- Fm-3m LaMg3(110) on Pm-3m ThTe(110): r2SCAN+rVV10 work of interfacial separation 1.66 J/m2, minimum atom–atom distance between film and substrate 3.32 Å, contact potential difference 0.894 eV
- Li₂Pu₂Br₇ in P1̄: r2SCAN+rVV10 formation energy from the elements -1.7 eV/atom
- Au₉ZnIn₂ in P1̄: DFT-r2SCAN formation energy from the elements -0.1 eV/atom
- Tl₂SrF₈ in C2/m: r2SCAN shifted to the HSE06 gap n(0) 1.68, high-frequency relative permittivity 2.82, index of refraction at 589 nm 1.70, long-wavelength birefringence 0.041, optical birefringence at 589 nm 0.043, V-number 38
- SrAuSbTe₃ (010) surface in P2₁/m, 4.4 Å slab: DFT-HSE06 valence band maximum below the vacuum level 5.4 eV
- Rb₄Mg₃H₁₀ (001) surface in Cmce, terminated by a half layer of H over Mg, from the bulk band edges: DFT-HSE06 valence band maximum below the vacuum level 5.5 eV
- Sr2LaSbO6 in P21/c, electrons: r2SCAN + spin-orbit coupling highest power factor normalised by the relaxation time at 300 K with a Seebeck coefficient of magnitude no less than 100 microvolts per K 7.4 ×10¹⁰ W/(m K² s)
- Ca₂Rh₄SnGe₃ in P4̄m2: DFT-r2SCAN DOS(EF) (with SOC) 0.46 per eV per atom
- K₂Zr(BO₃)₂ in R3̄m: DFT-r2SCAN volume 13 A^3/atom [measured: volume 12.83 Å³/atom (diffraction)]
- V₂As₂O₇ in I4₁md: r2SCAN+U largest atomic magnetic moment 0.69 μB, magnetization 0.00 T, energy change from FM to the most stable non-FM ordering -6 meV per magnetic atom
- Cu₂ZnGeTe₂S₂ in Fmm2: DFT-r2SCAN DOS(EF) (with SOC) 0.019 per eV per atom
- indium gallium zinc oxide in P2/m, magnesium-on-zinc substitution complexed with the indium vacancy (Mg_Zn–V_In), compositionally ordered alloy: DFT-r2SCAN (remark: Mg_Zn–v_In(-3) can rearrange into a lower defect; Mg_Zn–v_In can rearrange into a lower defect) energy of the lowest-lying structure found with net charge -3 and pair distance 4.85 Å, referenced to the closest pair -0.02 eV, energy of the lowest-lying structure found with net charge -3 and pair distance 4.86 Å, referenced to the closest pair -0.01 eV
- Y₂RuAlC in P4/mmm: DFT-r2SCAN mean Bader charge on yttrium atoms 1.63 e, mean Bader charge on ruthenium atoms -0.65 e, mean Bader charge on aluminum atoms -1.06 e, mean Bader charge on carbon atoms -1.56 e
- B20 ruthenium monosilicide, rhenium-on-ruthenium substitution (Re_Ru), 1 out of 16: r2SCAN+D3(BJ) theoretical occupied-unoccupied gap 0.000 eV
- Tl₂NbS₂ in P6₃/mmc: vdW-DF-cx magnetic moment 0.0 Bohr magnetons per atom
- CuGa2AsTe2 in I-4m2, electrons: r2SCAN + spin-orbit coupling (remark: The undoped crystal's own electrons and holes change the coefficient by 10 μV/K or more up to 10¹⁸ per cm³ at 600 K and up to 10¹⁹ at 900 K, and the second set's often at heavier doping and lower temperature too. Those values hang on the gap, and on giving electrons and holes the same relaxation time. r2SCAN usually makes a gap too narrow. HSE06 gives these bands a gap of 0.77 eV) S (600 K, doping 1e+18 cm⁻³) -353 μV K⁻¹, S (600 K, doping 1e+19 cm⁻³) -277 μV K⁻¹, S (600 K, doping 1e+20 cm⁻³) -156 μV K⁻¹
- gamma-lithium tetrathiophosphate: DFT-r2SCAN C11 47.4 GPa, C12 27.4 GPa, C13 22.8 GPa, C22 52.3 GPa, C23 21.5 GPa, C33 59.9 GPa
- Cu₃GeO₂(PO₄)₂ in P2₁/m: DFT-r2SCAN C11 139 GPa, C12 86.6 GPa, C13 73.7 GPa, C22 194 GPa, C23 62.4 GPa, C33 177 GPa
- Rh(Se2O5)(SeO4) in Cc: DFT-r2SCAN band gap pressure coefficient 5.8 meV/GPa, theoretical dE_g/d ln V -0.30 eV, theoretical direct-gap volume deformation potential aV -0.13 eV, logarithmic volume derivative of the magnetic moment 0.08, bulk modulus −V(∂P/∂V) 52.2 GPa
- Ag2InGa2 in P63/mmc: DFT-r2SCAN principal EFG component Vzz at the Ga site -3.01 ×10²¹ V/m², quadrupole asymmetry parameter for gallium 0.00, absolute value of eQV_zz/h at the gallium nucleus 12.4 MHz, highest Ga NQR frequency 6.22 MHz
- alpha-calcium difluoride, oxygen-on-fluorine substitution complexed with the fluorine vacancy (O_F–V_F): PBE0 (0/+) level relative to the valence band maximum 4.12 eV, (−/0) level relative to the valence band maximum 8.66 eV, (2−/−) level relative to the valence band maximum 9.61 eV
- GaSiTe₃ in P3̄1m: HSE06 + spin-orbit coupling ratio of a-axis electrical conductivity to relaxation time at 300 K without doping 0.00084 ×10¹⁸ per Ω m s, ratio of a-axis electrical conductivity to relaxation time at 600 K without doping 0.13 ×10¹⁸ per Ω m s, ratio of a-axis electrical conductivity to relaxation time at 900 K without doping 0.90 ×10¹⁸ per Ω m s, intrinsic c-axis conductivity normalised by the relaxation time τ at 300 K 0.00037 ×10¹⁸ per Ω m s, intrinsic c-axis conductivity normalised by the relaxation time τ at 600 K 0.063 ×10¹⁸ per Ω m s, intrinsic c-axis conductivity normalised by the relaxation time τ at 900 K 0.55 ×10¹⁸ per Ω m s
- ZrVSi in I4/mmm: DFT-r2SCAN CIELAB lightness L* 78, CIELAB red-green coordinate a* 1, CIELAB yellow-blue coordinate b* 3, C* value in CIELAB color space 3
- amorphous Ag₁₅Sb₃₅Se₅₀: r2SCAN with HSE06's shift (remark: a learned potential made the glass; this method failed a lab check: Tauc gap, between like materials) theoretical Tauc bandgap Eg 0.954 eV